1. C9H4Ag2N2O3 in C2/c: r2SCAN+rVV10 energy above the ground-state hull 589 meV per atom, cohesive energy E_c 5.03 eV/atom, crystal density 2.66 g/cm³
2. SrCuAtO₆ in P312: HSE06 theoretical band gap E_g 2.76 eV
3. Pm-3m SrTl(110) on Pm-3n V3Ge(110): r2SCAN+rVV10 work per unit area to separate the interface into two free surfaces 2.08 J/m^2, shortest interatomic distance across the interface 2.74 angstrom, ΔΦ (SrTl relative to V₃Ge) -0.60 eV
4. B4C in Cm, Cl on C's site, site 2a at 0.57 0 0.92: r2SCAN with HSE06 band edges (remark: further charges may be stable) ZPL (h⁺ capture at q = 0) 2.21 eV, structural relaxation energy after a defect of charge 0 captures a hole 0.27 eV, mean phonon energy E_ph for capture of a hole by the 0 charge state 76 meV, classical hole capture barrier (q = 0) 3.56 eV, vertical emission energy for radiative hole capture by the 0 state 1.94 eV, PL band width W(300 K) for hole capture by the 0 state 0.35 eV
5. CsLiCdTe₂ in Cccm: r2SCAN+rVV10 theoretical band gap E_g 2.31 eV
6. Pd₄PtCu₅ in P4/mmm: r2SCAN Pd 4d PDOS at E_F (states/eV/Pd atom) 0.57, Pt 5d PDOS at E_F (states/eV/Pt atom) 1.10, Cu 3d PDOS at E_F (states/eV/Cu atom) 0.51
7. Ba₂MnO₃ in C2/c, (101̄)-oriented surface: r2SCAN+U surface ionization potential (IP) 2.72 eV
8. TiWS₂Se₂ in P3̄m1, pressure: 6 GPa: GFN1-xTB (tight binding) minimum optical phonon frequency ω_min at the Γ point (imaginary modes negative) 55.81 cm⁻¹
9. C₉H₁₃FN₆O₃ in P1̄: r2SCAN+rVV10 bulk elastic modulus 18 GPa
10. HfZr₆Bi₂ in P6̄2m: r2SCAN modulus of the bismuth nuclear quadrupole coupling e²Qq/h 76.4 MHz, highest NQR transition frequency for Bi 12.7 MHz
11. Ti3NbSi2 in Cmcm: PET-OMat-S (machine-learned potential) formation energy per atom -0.68 eV/atom
12. Na2ZrF6 in P21/c: r2SCAN single-crystal elastic constant C11 85.6 GPa, single-crystal elastic constant C12 32.2 GPa, single-crystal elastic constant C13 27.0 GPa, single-crystal elastic constant C22 72.0 GPa, single-crystal elastic constant C23 27.4 GPa, single-crystal elastic constant C33 93.1 GPa
13. Y₃FeIn₂Al₃ in P6̄2m: r2SCAN fractional change in magnetic moment per fractional change in volume 0.97, K 78.0 GPa
14. ilmenite-type NaNbO₃ in R3̄: PBEsol volume per atom 12.8 A^3/atom [lab value: volume = 12.83 Å³/atom (diffraction)]
15. Ca2Pt4Ge3Bi in P-4m2: r2SCAN interband contribution to ε_2 at 0.5 eV 71, interband contribution to ε_2 at 0.75 eV 40, interband contribution to ε_2 at 1 eV 29, interband contribution to ε_2 at 1.25 eV 25, interband contribution to ε_2 at 1.5 eV 19, interband contribution to ε_2 at 2 eV 11
16. Ge3Te2Se in P-3m1, electrons: r2SCAN + SOC (remark: The undoped crystal's own electrons and holes change the coefficient by 10 μV/K or more up to 10¹⁸ per cm³ at 300 K, up to 10¹⁹ at 600 K and up to 10²⁰ at 900 K, and the second set's often at heavier doping and lower temperature too. Those values, of which some even have their sign reversed, hang on the gap, and on giving electrons and holes the same relaxation time. r2SCAN usually makes a gap too narrow. HSE06 gives these bands a gap of 0.29 eV) Seebeck coefficient S at T = 900 K and doping concentration 1e+18 cm⁻³ 40 μV K⁻¹, Seebeck coefficient S at T = 900 K and doping concentration 1e+19 cm⁻³ -14 μV K⁻¹, Seebeck coefficient S at T = 900 K and doping concentration 1e+20 cm⁻³ -262 μV K⁻¹, Seebeck coefficient S at T = 900 K and doping concentration 1e+21 cm⁻³ -174 μV K⁻¹